Computed values

HSE06 with spin–orbit coupling gives holes in NaAsS2 in P21/c a Seebeck coefficient at 600 K (doping 1e+18 per cm³) of 683 μV/K, a Seebeck coefficient at 600 K (doping 1e+19 per cm³) of 485 μV/K, a Seebeck coefficient at 600 K (doping 1e+20 per cm³) of 295 μV/K and a Seebeck coefficient at 600 K (doping 1e+21 per cm³) of 136 μV/K.
DD-RSH-CAM predicts that La substituting for Hg (La<sub>Hg</sub>) in ordered Hg<sub>0.5</sub>Zn<sub>0.5</sub>S in Pmn2<sub>1</sub>, #31 has a transition level above valence band (+1/0) of 1.88 eV and a transition level below conduction band (+1/0) of 0.01 eV.
DFT (r2SCAN) gives 119Sn Mössbauer spectroscopy of SnP<sub>4</sub> in P2<sub>1</sub>/c, #14 an isomer shift against CaSnO3 or SnO2 (Sn) of 3.46 mm/s, a quadrupole splitting (Sn) of -0.80 mm/s, a field gradient Vzz (Sn) of 9.10 ×10²¹ V/m² and a field gradient's asymmetry (Sn) of 0.58.
SevenNet-0 (machine-learned potential) predicts that TaNb<sub>4</sub>TiC<sub>3</sub> in Cm, #8 has a formation energy of -0.59 eV per atom.
DFT (r2SCAN) predicts that Ni<sub>4</sub>Pd<sub>5</sub> in I4/mmm, #139 has a plasma frequency of 5.59 eV, a rms Fermi velocity of 5.24 ×10⁵ m/s, a resistivity times mean free path of 10.0 ×10⁻¹⁶ Ω m², a lowest plasma frequency of 5.51 eV, a highest plasma frequency of 5.77 eV and a resistivity times mean free path along best axis of 8.95 ×10⁻¹⁶ Ω m².
r2SCAN+rVV10 gives Ba<sub>4</sub>TiP<sub>4</sub> in P-43n, #218 an energy above hull of 0.0 meV/atom, a cohesive energy of 4.43 eV/atom and a density of 4.19 g/cm³.
DFT (r2SCAN) predicts that Sr<sub>3</sub>In<sub>2</sub>Ga<sub>3</sub> in Cmcm, #63 has a states at the Fermi level per eV per atom of its element (Sr 4d) of 0.26, a states at the Fermi level per eV per atom of its element (In 5s) of 0.021, a states at the Fermi level per eV per atom of its element (In 5p) of 0.17, a states at the Fermi level per eV per atom of its element (Ga 4s) of 0.026 and a states at the Fermi level per eV per atom of its element (Ga 4p) of 0.32.
DFT (r2SCAN) gives NaB3O3(OH)4 in C2/c an energy above hull of 0.0 meV/atom, a cohesive energy of 5.23 eV/atom and a density of 2.08 g/cm³. Measurements on it find a density of 2.03 g/cm³ (ameghinite, single crystal).
r2SCAN+rVV10 gives C5H6LiN3O3 in P21/c an energy above hull of 141 meV/atom, a cohesive energy of 4.87 eV/atom and a density of 1.76 g/cm³.
r2SCAN with HSE06 band edges predicts that Li substituting for Sr (Li<sub>Sr</sub>) in Sr<sub>2</sub>SnO<sub>4</sub> (strontium orthostannate) in Cmce, #64 has a zero phonon line (electron capture at charge 0) of 3.44 eV, a relaxation energy (electron capture at charge 0) of 1.16 eV, a mean phonon energy (electron capture at charge 0) of 47 meV, a lower bound on the Huang Rhys factor (electron capture at charge 0) of 24.5, a classical barrier to nonradiative capture (electron capture at charge 0) of 1.12 eV and an emission peak if radiative (electron capture at charge 0) of 2.28 eV.
r2SCAN+U predicts that beta-cobalt sulfate has a volume of 11.4 Å³ per atom. As measured, CoSO4 (Pnma) has a volume of 11.45 Å³/atom (diffraction).
r2SCAN+rVV10 with HSE06 band edges predicts that the RuAs<sub>2</sub>(101)/SnSe(010) [Cmcm] heterojunction has a valence offset (film less substrate) of -0.20 eV and a conduction offset (film less substrate) of 0.30 eV.